Crystal & Space group & Case & Theory & Remark & Result & measured \\
\hline
Hf$_2$Zr$_2$Ni$_3$As$_8$ & No. 115 & - & WC & - & D(E) averaged from about 0.4 eV below to about 0.4 eV above E$_F$ 0.432 states/eV per atom & - \\
Ba3CaFe2O9 & P-3m1 & - & HSE06 & not the ground state & net magnetic moment μ 0.40 μB per atom & - \\
CsSbClF3 & I-42m & (100) surface, ending in half a plane of F over half a plane of F and Sb2Cl & r2SCAN & - & E$_{surf}$ 0.16 J m⁻² & - \\
Na4UO5 & I4/m & - & r2SCAN & - & √⟨u²⟩ per Cartesian component for Na at 0 K 0.063 Å; √⟨u²⟩ per Cartesian component for U at 0 K 0.027 Å; √⟨u²⟩ per Cartesian component for O at 0 K 0.059 Å & - \\
Hf$_2$Al$_3$Si$_2$ & No. 12 & - & r2SCAN & - & interband ε$_2$ averaged over 800–2500 nm 43 & - \\
Co$_2$Fe$_2$B metallic glass & - & - & r2SCAN & a learned potential made the glass & harmonic lattice specific heat C$_V$ at 500 K 0.489 J/(g K); harmonic lattice specific heat C$_V$ at 600 K 0.498 J/(g K) & - \\
Ag$_4$HgGe$_2$S$_7$ & No. 9 & interstitial H atom & r²SCAN with HSE06 band edges & further charges may be stable & (+1/-1) transition level above the valence band 1.52 eV; (+1/-1) transition level below the conduction band 0.11 eV & - \\
Ca3AsBr3 & Pm-3m & - & optB88-vdW & - & theoretical energy gap 1.69 eV & - \\
HfPdAu & No. 107 & lattice parameters set to HfPdCu values & PBEsol & - & elastic constant C$_{13}$ 209.7 GPa; elastic constant C$_{33}$ 504.6 GPa; elastic constant C$_{44}$ 107.5 GPa; Poisson's ratio (Hill) 0.367 & - \\
Pm-3n Cr3Si(111) on Pmn21 TaIrTe4(001) & - & - & r²SCAN+rVV10 & - & separation work 1.65 J m⁻²; minimum interfacial distance 2.57 Å; contact potential difference V$_{CPD}$ -0.395 eV & - \\
BaCePt$_2$As$_2$ & No. 164 & - & r2SCAN & - & plasma energy 2.80 eV; r.m.s. Fermi speed 2.71 ×10⁵ m/s; ρ$_{0λ}$ product 29.2 ×10⁻¹⁶ Ω m²; lowest free-carrier plasma energy 0.49 eV; Drude plasma energy (maximum over directions) 3.41 eV; resistivity scaling figure of merit ρλ for the best axis 20.2 ×10⁻¹⁶ Ω m² & - \\
CdSnGeO$_5$ & No. 15 & - & r2SCAN & - & effective mass of electrons 0.27 m_0 & - \\
LaNi4Co & Cmmm & - & BLYP & - & D(E) averaged from about 0.2 eV below to about 0.2 eV above E$_F$ 1.178 states/eV per atom; spin polarization near the Fermi level -64.96 %; maximum site-projected spin moment 1.324 μ_B & - \\
B2 RuAl & - & isolated Te impurity & r2SCAN & it replaces Al & dissolution enthalpy under solute-saturated conditions 0.65 eV; solute-induced volume change 6.3 Å³ per solute atom & - \\
SrOs$_3$RhB$_4$ & No. 7 & - & r2SCAN & - & calculated density 11.54 g/cc; formation energy ΔE$_{cp}$ relative to the most competing phases 38 meV per atom; cohesive energy 6.57 eV atom⁻¹; density of states at the Fermi level 0.61 per eV per atom & - \\
delafossite CoPdO$_2$ & No. 166 & - & r²SCAN+U & - & frequency-pressure slope of the highest phonon mode 4.3 cm-1/GPa; mode Grüneisen parameter γ of the highest optical phonon 1.30; smallest Gruneisen parameter of phonon modes at 50 cm-1 and above 0.4; K 220 GPa & bulk modulus = 224 GPa (3-layer polytype, powder, high-pressure XRD to 10 GPa) \\
Nb3Au2 on BP(001) & - & - & r²SCAN with HSE06 band edges & this method failed its lab check & electron barrier height 0.37 eV; hole barrier height 1.58 eV & - \\
Al & No. 189 & - & r2SCAN & - & N_3p(E$_F$) of Al in states/(eV·Al atom) 0.27 & - \\
Ca2LaSi6 & P6/mmm & - & r2SCAN & - & formation energy from the elements -0.45 eV atom⁻¹ & - \\
ZnNiAlO$_4$ & No. 15 & calculated at 600 K & r²SCAN+U & - & upper cut-off frequency enclosing 50% of the integrated spectral thermal conductivity κ(ω) 89 cm-1; upper cut-off frequency enclosing 90% of the integrated spectral thermal conductivity κ(ω) 254 cm-1 & - \\
TlScCdF$_6$ & No. 149 & - & PET-MAD-S 1.6 (machine-learned potential) & - & formation energy from the elements -3.15 eV atom⁻¹ & - \\
hcp Ag & P63/mmc & Na substituting for Ag, 1 in 36 & r²SCAN+SOC & - & ΔE$_{sub}$ 0.06 eV & - \\
LaAuO3 & Pbcm & (010) surface, ending in LaO2 over Au, from the bulk band edges & HSE06 & - & conduction band minimum below the vacuum level 2.62 eV & - \\
In$_2$Te$_5$(I) & - & - & r²SCAN+rVV10 & - & linear pressure coefficient of E$_g$ -171 meV/GPa; theoretical volumetric deformation potential of the energy gap 3.11 eV; theoretical volume deformation potential of the minimum direct band gap 1.70 eV; hydrostatic bulk modulus 18.2 GPa & - \\